DFT results

Within r2SCAN, Nb2O5 (space group Pbam) is found to have a net magnetic moment μ of 0.0 μB/atom. In experiments on Hf2InC (P63/mmc), a = 3.31 Å (powder, X-ray diffraction). hafnium indium carbide MAX phase was studied in PBEsol, where its lattice parameter a equals 3.287 Å and its lattice parameter c equals 14.70 Å. Within PBEsol, CsRbBi₂F₈ (space group P2/m, No. 10) is found to have a G_VRH of 20.46 GPa, a Young's modulus (Voigt–Reuss–Hill average) of 53.68 GPa and a highest zone-center phonon frequency of the computed cell of 421.5 cm⁻¹. cesium peroxide (space group Immm, No. 71) was studied in HSE06, of the electrons alone, at long wavelengths, where its optical birefringence equals 0.009 and its refractive index n equals 1.662. Within r2SCAN, Ti₂CuH₃ (space group P4/nmm, No. 129) is found to have a formation energy of -0.4 eV/atom. PbTaSbO₆ (space group P312, No. 149) was studied in r2SCAN, where its net magnetic moment μ equals 0.0 μB/atom. Ni₂ZnB (space group P2₁/m, No. 11) was studied in r2SCAN, where its crystallographic density Dx equals 8.08 g/cm3, its energy relative to competing phases equals 9 meV per atom, its E_coh per atom equals 4.52 eV/atom and its DOS(EF) equals 0.28 per eV per atom. Within r2SCAN, TlAg₂S₂ (space group I4/mmm, No. 139) is found to have a crystallographic density Dx of 7.11 g/cm3, an energy relative to competing phases of 111 meV per atom, an E_coh per atom of 2.87 eV/atom and a DOS(EF) of 0.92 per eV per atom. LiMg₂TcN₄ (space group I-42m, No. 121) was studied in r2SCAN, where its crystallographic density Dx equals 3.46 g/cm3 and its E_coh per atom equals 4.48 eV/atom. Within r2SCAN, LaGa₂Al₂ (space group I4/mmm, No. 139) is found to have a crystallographic density Dx of 5.44 g/cm3, an energy relative to competing phases of -17 meV per atom, an E_coh per atom of 3.91 eV/atom and a DOS(EF) of 0.45 per eV per atom. Within r2SCAN+rVV10, RuPo₂ (space group P2₁/m, No. 11) is found to have a formation energy of 0.0 eV/atom. Within r2SCAN, AuTcCl₆ (space group P-1, No. 2) is found to have a net magnetic moment μ of 0.0 μB/atom.